r²SCAN run on scheelite-type yttrium arsenate (space group I4₁/a) finished: mean phonon frequency (Y) = 187 cm-1, mean phonon frequency (As) = 333 cm-1, mean phonon frequency (O) = 478 cm-1
r²SCAN run on calcium platinum silicide (Ca₂PtSi₃) (space group Fmmm) finished: absorption of a small sphere in water (400 to 700 nm) = 12 μm²/μm³, absorption of a small sphere in water (700 to 1350 nm) = 8.5 μm²/μm³
r²SCAN with HSE06 band edges run on yttrium thiophosphate (YPS₄) (space group I4₁/acd), F_{S}, site 32g at 0.09 0.11 0.0 finished: transition level above valence band (+1/-1) = 1.74 eV, transition level below conduction band (+1/-1) = 1.46 eV
r²SCAN run on intermetallic Ag₃Au₈Zn₂ (space group Cmmm) finished: reflectance (450 nm) = 61 %, reflectance (550 nm) = 79 %, reflectance (633 nm) = 79 %, reflectance (650 nm) = 79 %
r²SCAN run on HfRhBi (space group F-43m), at 600 K finished: median free path (heat carriers) = 25 nm, median speed (heat carriers) = 2.1 km/s, median lifetime (heat carriers) = 9.2 ps
r²SCAN run on intermetallic MoPdPt (space group Imm2) finished: nearest neighbours (Pd–Pt) = 2.71 Å, nearest neighbours (Mo–Pt) = 2.75 Å
HSE run on MnGe (space group P6/mmm) finished: density of states within about 0.2 eV of the Fermi level = 0.346 states/eV per atom, spin polarisation near the Fermi level = -5.94 %, largest spin moment on one atom = 4.122 μB; vs lab value: MnGe (P213): ordered moment 1.81 μB (for Mn, in a model of a helix of constant moment, at 1.8 K, by neutron diffraction, on a powder)
r²SCAN run on titanium iridium silicide (Ti₄Ir₇Si₆) (space group Im3̄m) finished: elastic constant (C11) = 384 GPa, elastic constant (C12) = 162 GPa, elastic constant (C44) = 106 GPa